SrCo3O4 [I-42m]
functional: r2SCAN meta-GGA
maximum local moment m_max: 2.40 Bohr magnetons

wurtzite CoO
functional: r2SCAN+U
maximum local moment m_max: 2.46 Bohr magnetons
saturation magnetization: 0.00 T
energy gain of the FM state over the most stable alternative spin configuration: -56 meV per magnetic atom
observed: CoO (Fm-3m): ordered moment = 3.864 μB (for Co, 100 K, neutron powder diffraction)

V2FeBeAs2 [P-4m2]
functional: r2SCAN+rVV10
maximum local moment m_max: 1.80 Bohr magnetons
saturation magnetization: 0.14 T
absolute value of the spin polarization at EF: 10 %
energy gain of the FM state over the most stable alternative spin configuration: -94 meV per magnetic atom

Mg2VO3 [C2/m, monoclinic]
functional: r2SCAN meta-GGA
maximum local moment m_max: 2.14 Bohr magnetons
saturation magnetization: 0.00 T
energy gain of the FM state over the most stable alternative spin configuration: -206.6 meV per magnetic atom

Fe5CoP3 [Ama2, orthorhombic]
functional: r2SCAN meta-GGA
maximum local moment m_max: 2.44 Bohr magnetons
saturation magnetization: 1.01 T
absolute value of the spin polarization at EF: 50 %
energy gain of the FM state over the most stable alternative spin configuration: 27 meV per magnetic atom

W2ReCo [P42/mmc]
functional: r2SCAN meta-GGA
maximum local moment m_max: 1.51 Bohr magnetons
saturation magnetization: 0.35 T
absolute value of the spin polarization at EF: 41 %
energy gain of the FM state over the most stable alternative spin configuration: 13.6 meV per magnetic atom

RbCr3S5 [C2/m, monoclinic]
functional: r2SCAN meta-GGA
maximum local moment m_max: 2.77 Bohr magnetons

CmHf2Ta2C5 [C2/m, monoclinic]
functional: r2SCAN meta-GGA
maximum local moment m_max: 6.13 Bohr magnetons
saturation magnetization: 0.00 T
absolute value of the spin polarization at EF: 0.0 %
energy gain of the FM state over the most stable alternative spin configuration: -18 meV per magnetic atom

Ba2SmMoO6 [Fm-3m]
functional: DFT (PBE)
remark: 4f moments left out
maximum local moment m_max: 0.08 Bohr magnetons
saturation magnetization: 0.01 T
absolute value of the spin polarization at EF: 7 %
energy gain of the FM state over the most stable alternative spin configuration: 0.0 meV per magnetic atom

MnTiO3 [Pnma]
functional: r2SCAN+U
maximum local moment m_max: 4.19 Bohr magnetons
saturation magnetization: 0.00 T
energy gain of the FM state over the most stable alternative spin configuration: -18 meV per magnetic atom
observed: MnTiO3 (R-3): ordered moment = 4.55 μB (for Mn, at 4.2 K, by neutron diffraction)

CuRe2O8 [P-1, triclinic]
functional: r2SCAN+rVV10
maximum local moment m_max: 0.71 Bohr magnetons
saturation magnetization: 0.07 T
energy gain of the FM state over the most stable alternative spin configuration: 1 meV per magnetic atom
observed: CuRe2O8 (C2/m): saturation moment per atom = 0.09091 μB (powder, 2 K, VSM M-H curve to 9 T)

MnFeSiN3 [C2, monoclinic]
functional: r2SCAN meta-GGA
maximum local moment m_max: 3.57 Bohr magnetons
saturation magnetization: 0.00 T